Measured properties

formula & method & conventional cell volume \\
\hline
Al9Co2Sr (P6/mmm, Z = 1, single crystal, X-ray diffraction) & experiment & 214.6 Å³, or 17.88 Å³ per atom \\
ThCl4 (I41/amd, Z = 4, diffraction) & experiment & 539.5 Å³, or 26.98 Å³ per atom \\
RbReO4 (I41/a, 24 atoms per cell, powder XRD) & experiment & 451 Å³, or 18.79 Å³ per atom \\
CrF3 (R-3c, hexagonal axes, Z = 6, time-of-flight neutron powder diffraction) & experiment & 284.5 Å³, or 11.86 Å³ per atom \\
LaC2 (α, tetragonal CaC2 type, I4/mmm, 6 atoms per cell) & experiment & 101.7 Å³, or 16.96 Å³ per atom \\
TbCr3(BO3)4 (R32, hexagonal axes, 60 atoms per cell, 295 K, powder XRD) & experiment & 582.1 Å³, or 9.70 Å³ per atom \\
Mo5Si3 (Mn5Si3 type, P63/mcm, Z = 2, Nowotny phase) & experiment & 227.2 Å³, or 14.20 Å³ per atom \\
VFeO4 (Cmcm, Z = 4, diffraction) & experiment & 284.6 Å³, or 11.86 Å³ per atom \\